DFT results

crystal & symmetry & case & method & remark & result & lab value \\
\hline
CsNpAgS3 & Cmcm & +3.6% biaxial strain in the (001) plane, other dimensions held & r²SCAN & - & largest local magnetic moment (spin contribution) 3.188 μB & - \\
cubic Cr1 H6 Rb3 & Fm-3m & (110) surface plane, 9.3 Å film & r²SCAN & - & largest local magnetic moment (spin contribution) 2.358 μB & - \\
monoclinic C4H16Cl4FeN2 & P21/c & at 0.5 GPa & r2SCAN+D3(BJ) & - & largest local magnetic moment (spin contribution) 3.477 μB & - \\
FeBi2PbO6 & R3 & R3 order with 100% unlike pairs & r²SCAN & - & largest local magnetic moment (spin contribution) 3.942 μB & - \\
orthorhombic Cl1 Mn1 S2 Sb1 & Pnma & - & sX-LDA & not the ground state & largest local magnetic moment (spin contribution) 4.687 μB & - \\
PbSb2O6-type MnSb2O6 & - & - & r2SCAN+rVV10 & - & largest local magnetic moment (spin contribution) 4.470 μB & MnSb2O6 (P321): ordered moment = 4.12 μB (for Mn, 6 K, neutron powder diffraction) \\
double perovskite Ba2DySbO6 & - & - & PBEsol+SOC & - & largest local magnetic moment (spin contribution) 4.739 μB; largest magnitude of the atomic orbital moment μL 2.575 μB & - \\
tetragonal ordered BaZr0.5Ti0.5O3 & P4mm & neutral Zr interstitial, 30-atom cell & r²SCAN & doubtful & largest local magnetic moment (spin contribution) 0.682 μB & - \\